Simulation summary

O3-NaCoO2 (R-3m), +1% uniaxial strain along [1-100] / HSE03 / calculated Eg (direct) 3.917 eV
InAlO3 (R3m) / DFT (LDA) / calculated Eg (direct) 2.663 eV
SnPtO4 (tin platinum oxide) (P2/m, No. 10) / AM05 / calculated Eg (direct) 1.148 eV
Be2P4SiSn (I-4, No. 82), +1% biaxial strain parallel to (001) / hybrid DFT (HSE06) / calculated Eg (direct) 1.911 eV
CsAgCl2 (P4/nmm), (100) surface, 12.4 Å film / HSEsol / calculated Eg (direct) 3.973 eV
KMg4Sb3 (potassium magnesium antimonide) (P4/mmm, No. 123) / hybrid DFT (HSE06) / calculated Eg (direct) 1.498 eV
AlTe (aluminum telluride) (Fmm2, No. 42) / DFT (LDA) / calculated Eg (direct) 1.540 eV
Pb2S5SeZn4 (R3m, No. 160), lattice fixed to that of Hg2Zn4S5Se / vdW-DF-cx / calculated Eg (direct) 0.940 eV
enargite-type Cu3PS4, (001) biaxial strain, ε∥ = +1.6%, ε⊥ = 0 / DFT (PBEsol) / calculated Eg (direct) 0.903 eV
KLi2InF6 (R-3) / hybrid DFT (HSE06) / calculated Eg (direct) 7.853 eV
AgCs2GaF6 (silver cesium gallium fluoride) (P-3m1, No. 164), lattice fixed to that of AgTl2GaF6 / ωB97X / calculated Eg (direct) 10.36 eV
ZrPt2S6 (zirconium platinum sulfide) (C2/m, No. 12), uniaxial [010] strain of -1% / GLLB-SC / calculated Eg (direct) 2.025 eV
BeSe2 (beryllium selenide) (Pnnm, No. 58), 4 GPa / hybrid DFT (HSE06) / calculated Eg (direct) 1.239 eV
t-HfO2 / M06-SX / calculated Eg (direct) 6.896 eV; vs observed: HfO2 (monoclinic, P21/c): smallest direct gap = 5.61 eV (powder, 300 K, diffuse reflectance)
KLi2P (R3m) / hybrid DFT (HSE06) / calculated Eg (direct) 1.125 eV
SbSc5Se5, (100) thin film, about 12 Å thick, orientation given in the ordered crystal's axes, with bismuth in place of the outermost scandium / optB88-vdW / calculated Eg (direct) 0.513 eV